DFT results

We ran vdW-DF2 on orthorhombic Nb-Cu-Au-Zn compound Nb<sub>3</sub>CuAu<sub>2</sub>Zn<sub>6</sub> (Cmmm) (uniaxial ε_[010] = -3.6%, ε<sub>⊥</sub> = 0) (remark: doubtful) and found that its E<sub>strained</sub> − E<sub>unstrained</sub> is 9.331 meV/atom. We ran r²SCAN on trigonal AcPdTaO<sub>6</sub> (actinium palladium tantalum oxide) (P-31c) and found that its 5d orbital population per Ta atom (occupied states) is 2.3, its barycentre of the filled part of the Ta 5d band referenced to the valence band edge E<sub>v</sub> is -3.85 eV, its 2p orbital population per O atom (occupied states) is 4.8 and its barycentre of the filled part of the O 2p band referenced to the valence band edge E<sub>v</sub> is -2.51 eV. When Sc3Pt3Zn2 (P63/mcm) is calculated with r²SCAN, the average net Bader charge per Sc atom is 1.61 e, the average net Bader charge per Pt atom is -1.82 e and the average net Bader charge per Zn atom is 0.31 e. We ran r²SCAN on K3NO4 (Pnma) and found that its hole effective mass along the b axis is 7.8 m_e and its m<sub>h</sub>* (∥ a) is 48 m_e. We ran r2SCAN+D4 on C2H12N12O4 (C2/c) (at 2 GPa) and found that its effective mass of electrons is 7.01 m_e. We ran r²SCAN on monoclinic BaSrBi<sub>2</sub>O<sub>2</sub>Se<sub>3</sub> (Cm) (remark: doubtful) and found that its effective mass of electrons is 0.35 m_e. We ran r²SCAN on monoclinic ordered Ga<sub>0.25</sub>Al<sub>0.75</sub>N (Cm) and found that its C<sub>46</sub> is -6.6 GPa. When Br on S's site in CdAlSbS (R3m) is calculated with a hydrogen-like model (on r2SCAN+rVV10's band mass) (remark: a hydrogen-like estimate), the HSE06 donor charge transition level below the conduction band minimum is 0.02 eV and the HSE06 trap depth of the deepest defect level, relative to the nearest band edge is 0.02 eV. We ran r2SCAN with the coupling to phonons on InSbTe (P-3m1) and found that its r2SCAN Sommerfeld coefficient is 5.75 mJ/(mol K²). We ran PBEsol on tetragonal BaCaBiF (barium calcium bismuth fluoride) (P4/nmm) and found that its minimum optical phonon frequency ω<sub>min</sub> at the Γ point (imaginary modes negative) is 42.57 1/cm. We ran r²SCAN on cubic TaNi<sub>3</sub>S<sub>4</sub> (tantalum nickel sulfide) (P-43m) and found that its average Bader volume per Ni atom is 13.4 Å3, its average Bader volume per Ta atom is 12.7 Å3 and its average Bader volume per S atom is 25.0 Å3. We ran HSE06 on TlMnSbI6 (P312) and found that its largest single-site spin moment (m<sub>max</sub>) is 4.704 μB. When cubic Th<sub>3</sub>P<sub>4</sub> (thorium phosphide) (I-43d) (evaluated at temperature T = 600 K) is calculated with r²SCAN, the 50% thermal conductivity accumulation frequency is 55 1/cm and the 90% thermal conductivity accumulation frequency is 113 1/cm. We ran r2SCAN+rVV10 on the cubic C(100)/ScNbO<sub>4</sub>(010) interface and found that its interfacial work of separation is 2.30 J/m², its minimum atom–atom distance between film and substrate is 1.43 angstrom and its potential step due to the interface dipole is 1.99 eV. When RbKNa2Li12Si4O16 (I4/m) is calculated with r²SCAN, the average volume per atom is 10.5 Å³ per atom. When a Zn<sub>Hg</sub> center in β-HgS (F-43m) (3.7% Zn doping) is calculated with HSE06 (remark: doubtful: differences from other cells or methods may come from unequal k-meshes, smearings or other settings), the calculated largest gap near E<sub>F</sub> is 0.527 eV and the calculated gap between the highest occupied and lowest unoccupied levels is 0.527 eV. Experiment gives HgS (F-43m) an optical gap of 0.54 eV (film, absorption edge from transmission and reflection). When monoclinic AgZnGaS<sub>3</sub> (silver zinc gallium sulfide) (Cm) is calculated with vdW-DF3-opt1, the effective mass of electrons is 0.13 m_e. We ran PBEsol on cubic Ir-V-Al compound Ir<sub>2</sub>VAl (Fm-3m) and found that its crystallographic density D<sub>x</sub> is 14.04 g/cm^3, its average nearest-neighbor distance is 2.609 angstrom, its a is 6.025 angstrom and its ⟨d<sub>NN</sub>⟩ (Ir site, 8-fold coordination) is 2.609 angstrom. We ran r²SCAN on tetragonal ordered Ta<sub>2.5</sub>Nb<sub>0.5</sub>Pt (P-4m2) and found that its reflection dip wavelength λ<sub>dip</sub> is 570 nm and its reflectance at the dip is 61 %. When rhombohedral ordered Mg<sub>0.75</sub>Hg<sub>0.25</sub>Br<sub>2</sub> (R-3m) is calculated with HSE06, the calculated smallest direct gap is 2.87 eV, the calculated band gap with SOC is 2.82 eV and the calculated E<sub>g</sub>^dir (with SOC) is 2.82 eV. We ran r²SCAN on triclinic K<sub>4</sub>Bi<sub>2</sub>O<sub>5</sub> (potassium bismuth oxide) (P-1) and found that its energy above the hull (EAH) is 3 meV/atom, its cohesive energy E<sub>c</sub> is 3.52 eV per atom, its crystallographic density D<sub>x</sub> is 4.79 g/cm^3 and its heat of formation with spin-orbit effects included is -1.449 eV per atom. We ran BLYP on Ti2CuAl (Amm2) and found that its DOS within ~0.2 eV of E<sub>F</sub> is 1.238 states/eV per atom and its mean magnitude of the group velocity on the Fermi surface is 1.891 10⁵ m/s. We ran r²SCAN on orthorhombic Ni-Cu compound NiCu<sub>3</sub> (Cmmm) and found that its magnetization is 0.087 T and its electron spin polarisation at ε<sub>F</sub> is -21 %. We ran PBEsol+DMFT on orthorhombic ZrVS<sub>2</sub> (zirconium vanadium sulfide) (Pmma) (lattice parameters set to ZrTiS<sub>2</sub> values) and found that its largest persistent d-electron local moment in the paramagnet is 1.527 μB, its instantaneous d-shell moment (maximum over sites) is 2.345 μB and its quasiparticle mass renormalisation is 2.656.